Calculated properties

| crystal | symmetry | case | method | result | expt. |
|---|---|---|---|---|---|
| Ag1 Br4 Cu3 | Pm-3m | - | PBEsol | formation enthalpy -0.20 eV atom⁻¹ | - |
| cubic Laves phase lanthanum dialuminide | Fd-3m | - | r2SCAN | B0 70 GPa | bulk modulus = 69 GPa |
| RhAgCu2 | P3m1 | - | PBEsol | bulk resistivity at room temperature 9.8 micro-ohm cm | - |
| Cs4NiO5 | Cm | - | r2SCAN+U | ρ 4.42 g/cc; energy relative to competing phases 83 meV/atom; D(EF) 0.43 per eV per atom | - |
| KVCl2F2 | P4/mbm | - | r2SCAN+U | ρ 2.71 g/cc; energy relative to competing phases 4 meV/atom | - |
| Hg3 La1 | P6_3/mmc | - | r2SCAN | ρ 11.85 g/cc; energy relative to competing phases -23 meV/atom; cohesive energy 1.84 eV atom⁻¹; D(EF) 0.65 per eV per atom | density = 12.3 g/cm³ (Ni3Sn type, hexagonal, X-ray density, calculated from measured cell) |
| hcp Ga | P63/mmc | - | r2SCAN | ρ 6.44 g/cc; cohesive energy 2.68 eV atom⁻¹; D(EF) 0.38 per eV per atom | Ga (Cmce): cohesive energy = 276 kJ/mol (heat of atomization); Ga (face-centred orthorhombic, Cmce): density = 5.91 g/cm³ (293 K) |
| Li2PtO3 (lithium platinate) | C2/m | - | r2SCAN+rVV10 | magnetic moment 0.00 μB per atom | - |
| Li7 Mg1 | P-6m2 | - | PBEsol | ρ 0.756 g/cc; mean nearest-neighbor separation 3.024 Å; cell length a 6.065 Å; length of lattice vector c 5.022 Å; average nearest-neighbor distance around Mg (CN = 12) 3.046 Å; average nearest-neighbor distance around Li (CN = 12) 3.047 Å | - |
| ScPS4 (scandium thiophosphate) | P-1 | - | DD-r2SCANH | Eg^dir − Eg (DD-r2SCANH) 0.17 eV | - |
| Mn1 Pt1 S4 | P2/m | 2D slab, 1-layer-thick film | rev-vdW-DF2 | cleavage energy 0.37 J m⁻² | - |
| wurtzite CdTe | P63mc | - | r2SCAN | hole effective mass mh* harmonically averaged over directions 0.251 m_0 | CdTe (F-43m): hole mass = 0.72 mₑ (of the heavy hole) |
| AgBiSe2 | P3m1 | - | r2SCAN+rVV10 | V/N 27.2 Å3/atom | AgBiSe2 (R-3m): volume = 24.77 Å³/atom (diffraction) |
| Li1 Se2 Y1 | R-3m | - | optB88-vdW | V/N 23.2 Å3/atom | - |
| Ga1 Ta1 Tc6 | I4/mmm | - | r2SCAN | magnetic moment 0.00 μB per atom | - |
| Co1 Ni1 Sn1 | P6_3/mmc | double counting: fixed, kelvin: 600 | PBEsol+DMFT at 600 K with a fixed double counting | DMFT magnetic-ion character of the band-edge states (lesser of the two edge values, 0 if there is no gap or a broad band defines it) 0.0 % | - |
| Fe2OCl2 | Fddd | - | r2SCAN+U | maximum altermagnetic spin splitting 0.28 eV; avg. altermagnetic splitting ΔE_avg 0.061 eV; energy of the lowest non-altermagnetic order relative to the lowest altermagnetic order 8.5 meV per magnetic atom | - |
| LiAsO2 (lithium metaarsenite) | Pca2_1 | - | r2SCAN | ρ 3.45 g/cc; energy relative to competing phases 34 meV/atom; cohesive energy 4.24 eV atom⁻¹ | - |
| ordered Sn0.25Si0.75 | P3m1 | +1% biaxial strain parallel to (0001) | PET-MAD-S 1.6 (machine-learned potential) | strain energy Es 2.343 meV/atom; average in-plane stress (tensile positive) 1.570 GPa | - |
| B2 YAu | Pm-3m | - | PBEsol | B0 96 GPa | - |
| cotunnite-type zirconia | - | - | HSE06 | formation enthalpy -3.49 eV atom⁻¹ | ZrO2 (phase not stated): formation enthalpy = -258.2 kcal/mol, or -3.732 eV/atom (298 K) |
| Cr2 Ni1 Si6 | C222 | - | PBE | ρ 5.03 g/cc; energy relative to competing phases 203 meV/atom; cohesive energy 4.64 eV atom⁻¹; D(EF) 0.41 per eV per atom | - |
| F1 H1 O2 Te1 | P2_12_12_1 | - | HSE06 with spin-orbit coupling | proportion of conduction band edge spin polarization along one axis, HSE06 hybrid functional 100 %; CBM spin splitting (HSE06) 302 meV; HSE06 band-gap energy (SOC included) 4.57 eV; VBM spin splitting (HSE06) 20 meV; Rashba parameter at the conduction band minimum (HSE06) 0.94 eV Å; overall proportion of CBM spin polarization along one axis from HSE06 100 % | - |
| Bi1 Sb1 Se2 Te1 | R3m | 2D slab, 3-layer-thick film | optB88-vdW | cleavage energy 0.41 J m⁻² | - |